First-principles data

ordered Hf0.375Ti0.625Si [Pm]
functional: DFT-r2SCAN
cell length a: 6.660 Å
cell length b: 3.686 Å
cell length c: 10.16 Å

ordered W0.75Mo0.25S2 [P-6m2]
functional: r²SCAN+rVV10
cell length a: 3.171 Å
cell length c: 24.96 Å
ρ: 6.908 g/cm^3
mean NN distance: 2.406 Å

ThNF [R-3m]
functional: DFT-r2SCAN
cell length a: 4.008 Å
cell length c: 20.32 Å
ρ: 9.342 g/cm^3
mean NN distance: 2.449 Å
min. internuclear distance: 2.366 Å
lab value: a = 4.009, c = 20.229 Å

Mg3Hf3NiPd5 [Cmm2], at 4 GPa
functional: DFT-r2SCAN
cell length a: 4.539 Å
cell length b: 13.63 Å
cell length c: 6.395 Å
ρ: 10.06 g/cm^3
mean NN distance: 2.717 Å
shortest Mg–neighbor distance in the first coordination shell: 2.746 Å

orthorhombic PtSi
functional: rVV10
cell length a: 5.734 Å
cell length b: 3.659 Å
cell length c: 6.065 Å
lab value: a = 5.93 Å (oP8, on the paper's own axes)

Sc2In3AlN6 [P3m1], (0001) in-plane biaxial strain of +1.2%
functional: DFT-HSE06
cell length a: 3.224 Å
cell length c: 15.51 Å
ρ: 6.488 g/cm^3
mean NN distance: 2.244 Å
shortest Al–neighbor distance in the first coordination shell: 2.159 Å
longest Al bond length in the first coordination shell: 2.161 Å

VAu5 [P2/m]
functional: DFT-r2SCAN
cell length a: 4.177 Å
cell length b: 4.036 Å
cell length c: 6.473 Å
ρ: 16.64 g/cm^3
mean NN distance: 2.839 Å
angle between the a and c axes of the conventional cell: 108.7 degrees

ZrPd8 [I4/mmm], at 8 GPa
functional: DFT-r2SCAN
cell length a: 8.277 Å
cell length c: 3.908 Å
ρ: 11.69 g/cm^3
mean NN distance: 2.756 Å
shortest Pd–neighbor distance in the first coordination shell: 2.755 Å
longest Pd bond length in the first coordination shell: 2.767 Å